DFT results

Calculations on AuAgI4 (space group C2/m) with rev-vdW-DF2 yield an energy of formation of -0.3 eV/atom.

Calculations on MnYGe3 (space group P6_3/mmc) with DFT-r2SCAN yield an electrons per atom (filled shells, Y 4d) of 2.1, a band centre from the Fermi level (filled shells, Y 4d) of -3.61 eV, an electrons per atom (filled shells, Mn 3d) of 5.8, a band centre from the Fermi level (filled shells, Mn 3d) of -2.95 eV, an electrons per atom (filled shells, Ge 4s) of 1.4 and a band centre from the Fermi level (filled shells, Ge 4s) of -9.16 eV.

With r2SCAN+rVV10, we obtain for Hf2SrN3 (space group P-3m1) a volume of 13 Å³/atom.

Experiment gives CoB (Pnma) a volume of 7.86 Å³/atom (diffraction). With r2SCANh, we obtain for CoB (space group Pnma) a volume of 7 Å³/atom.

With r2SCAN + spin-orbit coupling, we obtain for holes in BaCa2BiAs (space group P4mm) a Seebeck coefficient at 900 K (doping 1e+18 per cm³) of 707 μV/K, a Seebeck coefficient at 900 K (doping 1e+19 per cm³) of 515 μV/K, a Seebeck coefficient at 900 K (doping 1e+20 per cm³) of 319 μV/K and a Seebeck coefficient at 900 K (doping 1e+21 per cm³) of 135 μV/K.

Calculations on BaCa2Mg2Sn2 (space group R-3m) with DFT-r2SCAN yield a unscreened plasma energy of free electrons of 1.99 eV, a least unscreened plasma energy over polarisations of 1.63 eV, a lowest plasmon of 10.71 eV, an interband onset of 0.44 eV, a sunlight absorbed by an opaque piece of 53 % and a daylight through a 10 nm film of 19 %.

Calculations on LaMg3Pt (space group P21/m) with DFT-r2SCAN yield an energy of formation of -0.6 eV/atom.

Calculations on Ca2N2S (space group C2/c) with DFT-r2SCAN yield a vibrational free energy (50 K) of 55 meV/atom, a vibrational free energy (100 K) of 53 meV/atom, a vibrational free energy (200 K) of 40 meV/atom, a vibrational free energy (298 K) of 18 meV/atom, a vibrational free energy (600 K) of -89 meV/atom and a vibrational free energy (1000 K) of -288 meV/atom.

With DFT-PBEsol, we obtain for LuScO3 (space group R3m) a mean electron mass of 0.90 m_e.

Calculations on conduction electrons in In2Se2S (space group I4_1md) with HSE06 + spin-orbit coupling yield a Seebeck coefficient at 600 K (doping 1e+18 per cm³) of -405 μV/K, a Seebeck coefficient at 600 K (doping 1e+19 per cm³) of -215 μV/K and a Seebeck coefficient at 600 K (doping 1e+20 per cm³) of -73 μV/K.

With DFT-r2SCAN, we obtain for the (100) surface of NaBeP (space group P4/nmm) (9.4 Å film) a surface ionization energy of 3.8 eV.

Calculations on NH4Au(SCN)2 (space group C2/c) with r2SCAN+rVV10 yield a theoretical least direct gap of 2.90 eV and a theoretical band gap with spin-orbit coupling of 2.65 eV.

Calculations on AgCs2F4 (space group Cmce) with DFT-r2SCAN yield a nearest neighbours (Ag–F) of 2.10 Å and a nearest neighbours (Cs–F) of 2.98 Å.

Calculations on MnCoTeO6 (space group P4_2nm) (calculated at 600 K) with r2SCAN+U yield a frequency below which heat is carried in 100 nm grains (50%) of 109 cm-1 and a frequency below which heat is carried in 100 nm grains (90%) of 242 cm-1.

Calculations on anti-rutile dititanium nitride (-1.5% [110] uniaxial strain) with PET-OMat-S (machine-learned potential) yield a lowest optical phonon at the zone centre (negative if imaginary) of -148.8 cm⁻¹.

With r2SCAN+rVV10, we obtain for InAg2SbO6 (space group P2/m) a volume of 13 Å³/atom.

Calculations on Ir2NiFe3 (space group Cmmm) with DFT-r2SCAN yield a field gradient Vzz (Ni) of -0.63 ×10²¹ V/m², a quadrupole coupling size (Ni) of 2.47 MHz and a highest NQR line (Ni) of 1.23 MHz.

With r2SCAN+rVV10, we obtain for C6H6IN (space group P3_2) an energy of formation of 0.0 eV/atom.

Calculations on C3H3F3LiNO3S (space group P2_1/c) with r2SCAN+rVV10 yield a hole mass (at 4° from a) of 14 m_e.

With DFT-HSE06, we obtain for AgB2S4O16 (space group P-1) a theoretical band gap of 2.4 eV.

Calculations on Cu5La4BaO12 (space group P4/m) with DFT-HSE06 yield a theoretical least direct gap of 3.08 eV.

Calculations on C8H10N14O4 (space group P-1) with rVV10 (remark: doubtful) yield a mean electron mass of 5.02 m_e.

Calculations on RuNiSrGe2 (space group I-4m2) (-3% biaxial strain parallel to (001)) with DFT-PBEsol yield a volume of 18 Å³/atom.

With DFT-HSE06, we obtain for RbCl2 (space group I4/mmm) a mean electron mass of 1.43 m_e.